When hexagonal SrFe<sub>3</sub>Ge<sub>2</sub> in P6<sub>3</sub>/mmc is calculated with r2SCAN meta-GGA, the heat of formation is -0.24 eV atom⁻¹. We ran r2SCAN+U on monoclinic CoNbO<sub>4</sub> in C2/m (at 300 K) and found that its phonon frequency at 50% of cumulative κ<sub>lat</sub> (grain size 100 nm) is 125 cm^-1 and its phonon frequency at 90% of cumulative κ<sub>lat</sub> (grain size 100 nm) is 325 cm^-1. We ran r2SCAN meta-GGA on MnP-type iridium monosilicide(011) in Pnma (Si-terminated, with Ir beneath) and found that its work function φ is 4.82 eV. As measured, IrSi (Pnma) has a work function of 5.08 eV (photoemission in UHV). We ran r2SCAN with spin–orbit coupling on conduction-band electrons in spinel magnesium gallium oxide and found that its thermoelectric power (TEP) at 600 K with doping of 1e+18 per cubic centimetre is -432 μV/K, its thermoelectric power (TEP) at 600 K with doping of 1e+19 per cubic centimetre is -240 μV/K and its thermoelectric power (TEP) at 600 K with doping of 1e+20 per cubic centimetre is -84 μV/K. We ran r2SCAN meta-GGA on rhombohedral YPdCuZn in R3m and found that its electronic density of states at the Fermi level N(E<sub>F</sub>) is 0.51 per eV per atom. When MgTe(11-20) on HgCdO<sub>2</sub>(11-1) is calculated with r2SCAN+rVV10, the work of separation is 0.77 J/m^2, the shortest film–substrate distance is 1.96 Å and the interface dipole Δ is 1.06 eV. When the (010) surface of Ag2GeS3 in Cmc21 is calculated with r2SCAN meta-GGA, the surface formation energy is 0.28 J/m^2. We ran r2SCAN meta-GGA on tetragonal La<sub>5</sub>Pd<sub>2</sub>Ge in I4/mcm and found that its net spin moment is 0.05 μ_B/atom. We ran r2SCAN+rVV10 with HSE06 band edges on P-421m BaSe3(100) on R-3c Fe2O3(0001) and found that its valence band offset (BaSe<sub>3</sub> relative to Fe<sub>2</sub>O<sub>3</sub>) is 1.99 eV and its conduction band offset (BaSe<sub>3</sub> relative to Fe<sub>2</sub>O<sub>3</sub>) is 0.40 eV. We ran r2SCAN meta-GGA on MgCu2SiTe3Se in Cm and found that its heat of formation is -0.40 eV atom⁻¹. When orthorhombic SrLaCuTe<sub>2</sub>S in Cmcm is calculated with HSE06 with spin–orbit coupling, the S<sub>undoped</sub>(600 K) is -43 μV/K and the S<sub>undoped</sub>(900 K) is -73 μV/K. When tetragonal AgInSiSe<sub>4</sub> in I-4 is calculated with r2SCAN with spin–orbit coupling, the VB spin splitting is 13 meV, the valence-band spin-splitting constant is 0.29 eV Å, the conduction-band spin splitting is 0.00 meV and the SOC-induced spin-splitting parameter α (conduction band) is 0.08 eV Å. We ran r2SCAN with HSE06 band edges on the Zn vacancy (V<sub>Zn</sub>) in monoclinic ZnAu<sub>2</sub>F<sub>8</sub> in P2<sub>1</sub>/c (remark: further charges may be stable) and found that its emission bandwidth at 300 K for electron capture by a center of charge -1 is 0.50 eV. We ran r2SCAN meta-GGA on trigonal Zr<sub>6</sub>N in P-31m and found that its principal component of the electric field gradient at the zirconium site is -8.42 ×10²¹ V/m², its Zr-site field-gradient asymmetry parameter is 0.56, its abs(C<sub>Q</sub>) for Zr is 35.8 MHz, its highest-frequency Zr NQR line is 10.2 MHz, its principal component of the electric field gradient at the nitrogen site is -0.35 ×10²¹ V/m² and its N-site field-gradient asymmetry parameter is 0.00. We ran HSE06 hybrid DFT on monoclinic rubidium neodymium tetraphosphate in C2/c and found that its high-frequency dielectric constant is 2.52, its n is 1.59, its linear birefringence is 0.004, its reflectance in the transparent region below the gap is 0.051 and its α<sub>el</sub> is 20.2 Å³ per formula unit. We ran DFT (PBEsol) on trigonal Fe<sub>5</sub>Si in P-3m1 and found that its λ<sub>ep</sub> (minority spin) is 0.42 and its minority-spin transport electron-phonon coupling constant is 0.43. When orthorhombic TaNbV<sub>2</sub>Ni<sub>2</sub>(111) in Amm2 (no spin) is calculated with r2SCAN meta-GGA, the surface formation energy is 2.88 J/m^2. We ran SCAN+rVV10 on rhombohedral elemental phosphorus in R-3m (at 2 GPa) and found that its theoretical smallest direct gap is 2.420 eV. As measured, P (black phosphorus (orthorhombic), Cmce) at ambient pressure has a band gap of 0.33 eV (4.4 K, scanning tunneling spectroscopy). When orthorhombic Rb<sub>4</sub>OTe in Cmcm is calculated with r2SCAN+rVV10 shifted to the HSE06 gap, the RI at 589 nm (along a) is 1.96, the refractive index along the b axis at 589 nm is 2.06 and the refractive index n<sub>c</sub> at 589 nm is 2.06. We ran r2SCAN meta-GGA on fergusonite gadolinium orthotantalate in C2/c and found that its CBM effective mass is 2.00 m₀. When Sr3CaCu in Pm-3m is calculated with r2SCAN meta-GGA, the interband part of Im ε(ω) at a photon energy of 3 eV is 2.9 and the interband part of Im ε(ω) at a photon energy of 5 eV is 1.8. When SrGeSb2O8 in C2/m is calculated with DFT (PBEsol), the frequency of the lowest Γ-point optical mode (negative values denote imaginary frequencies) is -54.29 cm^-1, the mean high-frequency relative permittivity is 3.926 and the zero-frequency electronic refractive index (directional average) is 1.981. When D03 Fe<sub>3</sub>Ga in Fm-3m is calculated with r2SCAN0, the site-resolved spin magnetic moment of Fe is 3.34 μB. Experiment gives it an ordered moment of 1.7 μB (for Fe). When monoclinic Ba<sub>2</sub>OAtF in C2/m is calculated with r2SCAN shifted to the HSE06 gap with spin–orbit coupling, the direct absorption onset at α = 1 μm⁻¹ is 3.75 eV, the theoretical optical absorption onset relative to E<sub>g</sub> is 0.06 eV, the direct absorption onset at α = 10 μm⁻¹ is 4.76 eV, the absorption coefficient at 589 nm from direct transitions is 0.00 per μm and the ideal PCE at 0.5 μm absorber thickness (direct transitions only) is 0.4 %. We ran r2SCAN meta-GGA on AuIn in Pnma and found that its small-sphere absorption in water over the 400–700 nm range is 8.8 μm²/μm³ and its small-sphere absorption in water over the 700–1350 nm range is 2.2 μm²/μm³. When monoclinic Sr<sub>3</sub>BiMn<sub>2</sub>Ti<sub>2</sub>O<sub>12</sub> in Cc is calculated with HSE06 hybrid DFT, the theoretical energy gap is 0.00 eV. We ran MACE-MPA-0 (machine-learned potential) on orthorhombic NiSi<sub>2</sub>P<sub>3</sub> in Imm2 and found that its frequency of the lowest Γ-point optical mode (negative values denote imaginary frequencies) is 99.61 cm^-1. We ran r2SCAN+rVV10 on triclinic C<sub>15</sub>H<sub>5</sub>NO<sub>9</sub>Ru<sub>3</sub>S in P-1 and found that its average N Bader charge is -1.17 e, its average H Bader charge is 0.05 e, its average Ru Bader charge is 0.89 e, its average C Bader charge is 0.63 e, its average O Bader charge is -1.18 e and its average S Bader charge is -0.59 e. When a 2D form of orthorhombic WSSe in Pmma (2 layers) is calculated with r2SCAN+D3(BJ), the avg. NN distance r<sub>NN</sub> is 2.443 Å, the vertical distance between the top and bottom atoms is 9.776 Å and the mean layer spacing is 6.412 Å. We ran r2SCAN with HSE06 band edges on N on O's site in ZrO2 in Pca21 (site 4a at 0.13 0.43 0.36) (remark: further charges may be stable) and found that its no. of unpaired electrons for defect charge +3 is 0.00, its no. of unpaired electrons for defect charge +2 is 1, its no. of unpaired electrons for defect charge 0 is 1 and its no. of unpaired electrons for defect charge -1 is 0.00. We ran r2SCAN meta-GGA on the B vacancy (V<sub>B</sub>) in cubic boron monoarsenide in F-43m (remark: at or just beyond a band edge in HSE06) and found that its (+/0) donor level above the valence band is -0.10 eV. When Cs2LiCrH6 in P-3m1 is calculated with r2SCAN meta-GGA, the cell volume per atom is 17.0 Å³/atom.